{"formula": "CrF3Fe2O3", "sg": "R-3", "xc": "r²SCAN+U", "ρ [g/cm^3]": 4.27}
{"formula": "tetragonal H2Ti", "xc": "TPSS", "density of electronic states g(E) within roughly 0.4 eV on either side of the Fermi level [states/eV per atom]": 0.376}
{"formula": "rock-salt NSc", "sg": "Fm-3m", "xc": "LDA", "mean atomic volume [Å³/atom]": 11, "lab value": "volume 10.94 Å³/atom (diffraction)"}
{"formula": "BaNi2Si", "sg": "Pmmn", "xc": "isotropic Eliashberg theory in PBEsol", "superconducting Tc within the isotropic approximation to Eliashberg theory [K]": 0.0}
{"formula": "C3N6Sc2", "sg": "C2/m", "xc": "r²SCAN+rVV10", "mean atomic volume [Å³/atom]": 12}
{"formula": "ordered Sc0.5Ga0.5N", "sg": "P3m1", "case": "(0001) biaxial strain, ε = +1.5%", "xc": "PET-OMat-S (machine-learned potential)", "strain energy per atom [meV/atom]": 3.983, "direction-averaged in-plane stress σip (positive for tension) [GPa]": 3.140}
{"formula": "HgLi4S3", "sg": "C2/m", "xc": "r2SCAN", "ρ [g/cm^3]": 3.43, "decomposition energy ΔEd (compound minus competing phases) [meV/atom]": 26, "cohesive energy Ec [eV atom⁻¹]": 3.12}
{"formula": "C2HoLiN4", "sg": "Pnnm", "xc": "r²SCAN+rVV10", "mean atomic volume [Å³/atom]": 13}
{"formula": "ordered In0.5Ga0.5P", "sg": "P4/mmm", "xc": "PBE", "heat of formation [eV atom⁻¹]": 0.0}
{"formula": "B3ClHf2", "sg": "P-3m1", "xc": "r2SCAN", "ρ [g/cm^3]": 9.29, "decomposition energy ΔEd (compound minus competing phases) [meV/atom]": 51, "cohesive energy Ec [eV atom⁻¹]": 6.67, "DOS(EF) [per eV per atom]": 0.11}
{"formula": "rock-salt CaSe", "case": "+2.25% [001] uniaxial strain, lateral dimensions fixed", "xc": "MACE-MPA-0+D3(BJ) (machine-learned potential)", "strain energy per atom [meV/atom]": 4.549, "uniaxial stress σ (positive in tension) [GPa]": 2.406}
{"formula": "RbAuI2", "sg": "C2/m", "xc": "r²SCAN+rVV10", "calculated lowest direct bandgap [eV]": 3.31}
{"formula": "As3Rh6SbTh", "sg": "P-6m2", "xc": "r2SCAN", "magnetic moment per atom [μB per atom]": 0.0}
{"formula": "Al2As2InP", "sg": "I-4m2", "case": "+1.5% biaxial strain parallel to (001), zero out-of-plane strain", "xc": "PBEsol", "hole effective mass mh* harmonically averaged over directions [m0]": 0.186, "strain energy per atom [meV/atom]": 5.062, "direction-averaged in-plane stress σip (positive for tension) [GPa]": 2.243}
{"formula": "anti-K2NiF4-type As2Ca4O", "xc": "r2SCAN", "mean atomic volume [Å³/atom]": 23}
{"formula": "Tl3SeCl", "sg": "P3m1", "xc": "r²SCAN+rVV10", "mean atomic volume [Å³/atom]": 32}